DFT results

Sc$_5$AgHg$_2$ [I4/mcm, no. 140] by r2SCAN meta-GGA => volume 22 Å³ per atom
C$_{11}$H$_{15}$N$_3$O$_7$ [P-1, no. 2] by r²SCAN+rVV10 => volume 9 Å³ per atom
Th$_2$GeSe [R-3m, no. 166] by r²SCAN+rVV10 => volume 27 Å³ per atom
RbKTl$_2$Br$_2$Cl$_2$ [P2/m, no. 10] by r²SCAN+SOC => volume 36 Å³ per atom
InGa2AlSb4 [I-4] by PET-OMat-S (machine-learned potential) => volume 32 Å³ per atom
Rb$_2$Nb$_2$P$_2$S$_{11}$ [P2$_1$/m, no. 11] by r²SCAN+rVV10 => volume 25 Å³ per atom [measured: volume 25.52 Å³/atom (diffraction)]
Sc3Pt2Mg [P4/mmm] by MACE-MPA-0 (machine-learned potential) => volume 19 Å³ per atom
Sc$_2$SiAs [Cmcm, no. 63] by r²SCAN+rVV10 => volume 19 Å³ per atom
SrMgCu$_2$H$_6$ [C2/c, no. 15] by r2SCAN meta-GGA => volume 11 Å³ per atom
ScIrTe [Pnma, no. 62] by r²SCAN+rVV10 => volume 20 Å³ per atom
CaAuAgIn [F-43m, no. 216] by DFT (PBEsol) => volume 21 Å³ per atom
β-strontium aluminate [P6$_3$22, no. 182] by r2SCAN meta-GGA => volume 14 Å³ per atom [measured: SrAl2O4 (P21): volume 13.71 Å³/atom (diffraction)]
CdZn$_4$S$_2$Se$_3$ [R3m, no. 160], ε$_{biax}$ = +2.4% in the (0001) plane by DFT (PBEsol) => volume 23 Å³ per atom
indium(III) antimonide-I, ε$_{biax}$ = +1.6% in the (110) plane by PET-MAD-S 1.6 (machine-learned potential) => volume 36 Å³ per atom [measured: unstrained InSb (F-43m): volume 33.85 Å³/atom (diffraction)]
NiAlGe [F-43m] by LAK => volume 15 Å³ per atom
Cr$_5$MnCo$_6$ [Cmmm, no. 65] by r2SCAN meta-GGA => volume 11 Å³ per atom
radium chloride (RaCl$_2$) [Fm-3m, no. 225] by r²SCAN+rVV10 => volume 35 Å³ per atom
Ti$_3$H [P-3m1, no. 164] by r2SCAN meta-GGA => volume 14 Å³ per atom
ZrZnSi [P-6m2, no. 187] by r2SCAN meta-GGA => volume 17 Å³ per atom
Ru$_2$TaIn [P4/mmm, no. 123] by r2SCAN meta-GGA => volume 16 Å³ per atom
Ca3Mg2Au2P4 [P-3m1] by r2SCAN meta-GGA => volume 21 Å³ per atom
Ra$_3$CaTa$_2$O$_9$ [P-3m1, no. 164] by r2SCAN meta-GGA => volume 15 Å³ per atom
LuYRu$_2$Si$_2$ [P4mm, no. 99] by DFT (PBEsol) => volume 18 Å³ per atom
Rb$_2$PbPu$_3$O$_{12}$ [R-3m, no. 166] by r2SCAN meta-GGA => volume 17 Å³ per atom